Calculated properties

RaPb2F6 [Immm], temperature: 300; PET-MAD, anharmonic (SCPH), at 300 K, on a structure that the potential relaxed and DFT didn't; mean atomic volume at 300 K by SCPH with a machine-learned force field (MLFF) 19.30 Å^3/atom; vibrational entropy at 300 K from SCPH with a machine-learning potential 338.4 J/(mol K)
PbCdF4 [R-3m], temperature: 300; PET-OMAD, anharmonic (SCPH), at 300 K (on a structure that the potential relaxed and DFT didn't); mean atomic volume at 300 K by SCPH with a machine-learned force field (MLFF) 15.34 Å^3/atom; vibrational entropy at 300 K from SCPH with a machine-learning potential 196.2 J/(mol K)
cubic MnZrF6 [Fm-3m], temperature: 300; PET-OMat, anharmonic (SCPH), at 300 K (on a structure that the potential relaxed and DFT didn't); mean atomic volume at 300 K by SCPH with a machine-learned force field (MLFF) 17.98 Å^3/atom; vibrational entropy at 300 K from SCPH with a machine-learning potential 224.0 J/(mol K)
CsGeI3 [Pm-3m], temperature: 300; PET-OMAD, anharmonic (SCPH), at 300 K (on a structure that the potential relaxed and DFT didn't); mean atomic volume at 300 K by SCPH with a machine-learned force field (MLFF) 41.47 Å^3/atom; vibrational entropy at 300 K from SCPH with a machine-learning potential 299.0 J/(mol K) [experimental value: CsGeI3 (R3m): volume 42.79 Å³/atom (293 K, diffraction)]
CdSc2S4 [Fd-3m], temperature: 300; PET-OMAD, anharmonic (SCPH), at 300 K, on a structure that the potential relaxed and DFT didn't; mean atomic volume at 300 K by SCPH with a machine-learned force field (MLFF) 21.89 Å^3/atom; vibrational entropy at 300 K from SCPH with a machine-learning potential 203.0 J/(mol K)
Rb2CaSnPo4 [I-42m], temperature: 300; PET-MAD, anharmonic (SCPH), at 300 K, on a structure that the potential relaxed and DFT didn't; mean atomic volume at 300 K by SCPH with a machine-learned force field (MLFF) 41.59 Å^3/atom; vibrational entropy at 300 K from SCPH with a machine-learning potential 430.4 J/(mol K)
AgAuO2 [P21/c], temperature: 300; PET-MAD, anharmonic (SCPH), at 300 K, on a structure that the potential relaxed and DFT didn't; mean atomic volume at 300 K by SCPH with a machine-learned force field (MLFF) 14.58 Å^3/atom; vibrational entropy at 300 K from SCPH with a machine-learning potential 118.0 J/(mol K)
CaRh6Si3B [P-6m2], temperature: 300; PET-OMAD, anharmonic (SCPH), at 300 K, on a structure that the potential relaxed and DFT didn't; mean atomic volume at 300 K by SCPH with a machine-learned force field (MLFF) 13.70 Å^3/atom; vibrational entropy at 300 K from SCPH with a machine-learning potential 292 J/(mol K)
hexagonal CsAlF4 [P-62m], temperature: 300; PET-MAD, anharmonic (SCPH), at 300 K, on a structure that the potential relaxed and DFT didn't; mean atomic volume at 300 K by SCPH with a machine-learned force field (MLFF) 16.32 Å^3/atom; vibrational entropy at 300 K from SCPH with a machine-learning potential 152.4 J/(mol K) [experimental value: volume 16.12 Å³/atom (diffraction)]
BaNi2Ge [P63/mmc], temperature: 300; PET-OMAD, anharmonic (SCPH), at 300 K, on a structure that the potential relaxed and DFT didn't; mean atomic volume at 300 K by SCPH with a machine-learned force field (MLFF) 20.27 Å^3/atom; vibrational entropy at 300 K from SCPH with a machine-learning potential 155.2 J/(mol K)
ZnSnSb2 [I-42d], temperature: 300; PET-MAD, anharmonic (SCPH), at 300 K, on a structure that the potential relaxed and DFT didn't; mean atomic volume at 300 K by SCPH with a machine-learned force field (MLFF) 31.65 Å^3/atom; vibrational entropy at 300 K from SCPH with a machine-learning potential 164.0 J/(mol K)